Computed values

KSb3O5 (space group No. 14)
functional: r²SCAN
remark: without LO-TO splitting
highest zone-center phonon frequency: 717 cm⁻¹

dihafnium silicide (space group No. 140)
functional: PBEsol
remark: doubtful
resistivity at 300 K: 22.6 μΩ cm

LuSiB (space group No. 187)
functional: r²SCAN
net magnetic moment: 0.00 μB per atom

450 °C-grown GaSb + 20% GaAs alloy (anion share 0.3, Zn dopant at 10^18.2 atoms/cm³)
functional: HSE (33% exact exchange) defect energies in mass action
remark: an upper limit
log10 of the compensating charge per cm³: 12

h-boron nitride
functional: r2SCAN+rVV10
theoretical band gap: 4.77 eV
experiment: band gap 5.8 eV (hexagonal (h-BN), reflection)

Zr3CN2 (space group No. 139)
functional: r²SCAN
elastic constant C33: 508.1 GPa
elastic constant C44: 159.9 GPa
Drude plasma energy (mean over directions): 6.503 eV
Drude plasma energy (in the basal plane): 7.170 eV
Drude plasma energy (along c): 4.905 eV
resistivity times mean free path, ρλ (mean over directions): 10.51 10⁻¹⁶ Ω m²

barium platinum iridium nitride Ba2PtIrN2 (space group No. 47)
functional: PBEsol
phonon-limited resistivity at 300 K along the best direction: 3.40 μΩ cm
ratio of the highest to the lowest resistivity by direction: 12.52
phonon-limited resistivity at 77 K by Ziman's formula: 0.75 μΩ cm
rise of the phonon-limited resistivity with temperature at 300 K: 0.437 % per K
Drude lifetime of the electrons at 300 K: 45.1 fs
plasma energy in PBEsol: 4.66 eV

titanium nickel germanide TiNiGe (space group No. 62)
functional: PBE
net magnetic moment: 0.00 μB per atom

V2Cl3Br3, two-dimensional structure
functional: LDA
largest spin moment on one atom: 2.215 μB

hexagonal zinc telluride (space group No. 186)
functional: LDA
volume: 27.9 Å³ per atom
experiment: volume 27.59 Å³/atom (diffraction)

yttrium iridium aluminum silicide Y3IrAl3Si2 (space group No. 189)
functional: PBE
density: 5.66 g/cm³
energy above competing phases: -28 meV/atom
cohesive energy: 5.24 eV/atom
states at Fermi level: 0.26 per eV per atom

Li4TlY3O8 (space group P-4m2)
functional: r²SCAN
electronic permittivity by r2SCAN: 4.11

1T-hafnium diselenide (space group No. 164), two-dimensional structure, 1 layer
functional: MACE-MPA-0+D3(BJ) (machine-learned potential)
cleavage energy: 0.44 J/m²

intermetallic Ru2RhPt (space group No. 99)
functional: PBEsol
density of states within about 0.2 eV of the Fermi level: 1.070 states/eV per atom
mean Fermi velocity: 4.905 10⁵ m/s
shear modulus (Hill average): 181.1 GPa
Young's modulus (Hill average): 456.2 GPa
elastic constant C11: 618.6 GPa
elastic constant C12: 119.6 GPa

sodium indium sulfide Na5InS4 (space group No. 122)
functional: r²SCAN
density: 2.22 g/cm³
energy above competing phases: 161 meV/atom
cohesive energy: 3.03 eV/atom

CoAs2O6 (space group P-31m)
functional: r²SCAN
density: 5.70 g/cm³
energy above competing phases: -38 meV/atom
cohesive energy: 4.37 eV/atom

aluminium niobate (space group No. 60)
functional: r2SCAN+rVV10
hole mass (harmonic mean over directions): 1.468 m_e
shear modulus (Hill average): 123.6 GPa
Young's modulus (Hill average): 319.2 GPa
Poisson's ratio (Hill average): 0.292
longitudinal speed of sound in a polycrystal: 9.078 km/s

vanadium technetium iodide VTcI6 (space group No. 146)
functional: r2SCAN+rVV10
largest atomic moment: 2.46 μB
magnetisation: 0.00 T
lead of parallel spins over the best other order: -33.5 meV per magnetic atom

CdLi2SiO4 (space group No. 121)
functional: HSE06
theoretical band gap: 4.36 eV

intermetallic Cu3Sn (space group No. 194)
functional: r²SCAN
density of states within about 0.2 eV of the Fermi level: 0.247 states/eV per atom

LiGeON (space group Pca21)
functional: r2SCAN+rVV10
volume: 10.8 Å³ per atom

magnesium zinc oxide MgZnO2 (space group No. 166), +1.5% biaxial strain in the (11-20) plane, other dimensions held
functional: rigid-ion Morse (force field)
energy relative to the unstrained cell: 5.355 meV/atom
mean in-plane stress, positive in tension: 5.924 GPa

scandium indium aluminum nitride ScInAlN3 (space group No. 156)
functional: PBEsol
mean electron effective mass: 0.52 electron masses

TiSiC2 (space group No. 160)
functional: PBEsol
lowest optical phonon at the zone centre (negative if imaginary): 164.4 cm⁻¹
mean electronic relative permittivity: 13.29
long-wavelength refractive index (mean over directions): 3.645